amorphous Sb33Ge27S40 was studied in r2SCAN+rVV10 (remark: a learned potential made the glass), where its density ρ equals 4.386 g/cm^3, its tensile modulus equals 27.477 GPa, its mean number of nearest neighbours equals 2.897, its mean bond length equals 2.517 Å and its formation energy per atom equals -0.089 eV atom⁻¹.
LaSc3O6 [R3] was studied in PBEsol, where its low-frequency dielectric constant equals 24.
Within r2SCAN, Ti8VGe2 [C2/m] is found to have a Ge NQCC (absolute value) of 21.2 MHz and a maximum germanium nuclear quadrupole resonance (NQR) frequency of 3.51 MHz.
FePO₄ (ferric phosphate) [Pbca] was studied in r2SCAN+U, where its incompressibility equals 7 GPa. Experiment gives FePO4 (P3121) a bulk modulus of 24.2 GPa (high-pressure neutron powder diffraction).
Within vdW-DF3-opt1, W₂CoRh [P1] (ordered, space group P1, 67% unlike pairs) is found to have an average DOS within approximately ±0.4 eV of the Fermi level of 0.829 states/eV per atom.
Within r2SCAN+D3(BJ)-ATM, ZrS₂Br₂ [C2/m] (ε_biax = +2% in the (001) plane, all other strains zero) is found to have an elastic strain energy of 5.675 meV per atom and a mean biaxial stress (tension positive) of 1.642 GPa.
Within WC, Ru₄NiPdAl₄ [Amm2] (-1% [001] uniaxial strain) is found to have an average DOS within approximately ±0.2 eV of the Fermi level of 1.081 states/eV per atom.
The (100) surface of CoPd₃Ni₄ [I4/mmm] (thickness t = 7.4 Å) was studied in SevenNet-l3i5 (machine-learned potential), where its surface energy γ equals 1.7 J m-2.
Re₂O₄Cl₅ [P1] was studied in r2SCAN+rVV10, where its mean Re Bader volume equals 11.9 Å³, its mean O Bader volume equals 17.0 Å³ and its mean Cl Bader volume equals 29.1 Å³.
Within r2SCAN, Nd₃Os [Pnma] is found to have a PDOS(E_F) of neodymium 5d orbitals per eV per atom of Nd of 0.87 and a PDOS(E_F) of osmium 5d orbitals per eV per atom of Os of 0.39.
Within r2SCAN with HSE06 band edges, a native O interstitial (Oᵢ) in Ca₂HfO₄ [Pbam] (at the chemical potential limit most favorable to the defect) (remark: further charges may be stable) is found to have an E_f(q = +1, E_F = E_VBM) of 1.03 eV, an E_f(q = 0, E_F = E_VBM) of 1.98 eV, an E_f(q = -1, E_F = E_VBM) of 4.25 eV and an E_f(q = -2, E_F = E_VBM) of 6.54 eV.
Within r2SCAN+U, CaMoO₃ [Pnma] is found to have a root-mean-square displacement of Ca along one axis at 298 K of 0.082 Å, a root-mean-square displacement of Mo along one axis at 298 K of 0.053 Å and a root-mean-square displacement of O along one axis at 298 K of 0.080 Å.
Within r2SCAN, Sn₈SSe₃Te₄ [R3̄m] is found to have a lowest zone-centre optic mode frequency (negative when imaginary) of -77.81 1/cm.
Within r2SCAN+U+rVV10, K₃NaCo₂Cl₈ [P3̄m1] is found to have a CBM effective mass of 26.00 m_e.
The (110) surface of GaTaO4 [I41md] (11.6 Å film) was studied in HSE06, where its E_vac − E_CBM equals 4.7 eV.
Within r2SCAN+D4, hexagonal InGaO3 [P63/mmc] (remark: without LO-TO splitting) is found to have a highest phonon wavenumber at q = 0 (without LO–TO splitting) of 681 1/cm.
β-ErH2 [Fm-3m] (-2% biaxial strain in the (110) plane) was studied in PBEsol, where its mean atomic volume equals 11 Å³ per atom. Experiment gives unstrained ErH2 (Fm-3m) a volume of 11.20 Å³/atom (diffraction).
Within r2SCAN with HSE06 band edges, the S vacancy (V_S) in Cu₂GaBS₄ [I4̄] (at the chemical potential limit most favorable to the defect) (remark: further charges may be stable) is found to have a defect formation energy at mid-gap of 1.94 eV.
Ba₂In₃Ga₄Sn [P4̄m2] was studied in r2SCAN, where its plasma frequency equals 4.89 eV, its rms Fermi velocity ⟨v_F²⟩^(1/2) equals 9.61 ×10⁵ m/s, its ρ_0 × λ equals 20.9 ×10⁻¹⁶ Ω m², its lowest plasma frequency ω_p equals 2.05 eV, its largest principal plasma frequency equals 5.81 eV and its product of bulk resistivity and mean free path (ρ_0λ) along the optimal axis equals 15.2 ×10⁻¹⁶ Ω m².
Within r2SCAN, quasi-harmonic to first order, Ti₃GeN₂ [P6₃/mmc] is found to have a mean linear thermal expansion coefficient at room temperature from r2SCAN of 9.1 ppm/K, an average linear thermal expansion coefficient from 300 to 1000 K calculated with r2SCAN of 10.7 ppm/K, a r2SCAN-calculated mean Grüneisen constant at room temperature of 1.91 and a (∂P/∂T)_V at room temperature (r2SCAN) of 5.47 MPa/K.
WC (tungsten carbide) [I4₁/amd] was studied in r2SCAN, where its formation energy per atom equals 0.4 eV atom⁻¹. Experiment gives WC (P-6m2) a formation enthalpy of -41 kJ/mol (298 K).
Within r2SCAN+rVV10, Ba4SbAsO [Cmcm] is found to have a V_zz(Sb) of -6.08 ×10²¹ V/m², a quadrupole asymmetry parameter for antimony of 0.66, a Sb NQCC (absolute value) of 79.8 MHz, a maximum antimony nuclear quadrupole resonance (NQR) frequency of 22.3 MHz, a V_zz(As) of -4.97 ×10²¹ V/m² and a quadrupole asymmetry parameter for arsenic of 0.70.
Within GLLB-SC, pyrochlore Sn₂Ta₂O₇ (single point on the r2SCAN geometry) is found to have a calculated bandgap energy of 2.3 eV.
Within PBEsol, Sc₄Li₃Zn [P4/mmm] is found to have a mean atomic volume of 20 Å³ per atom.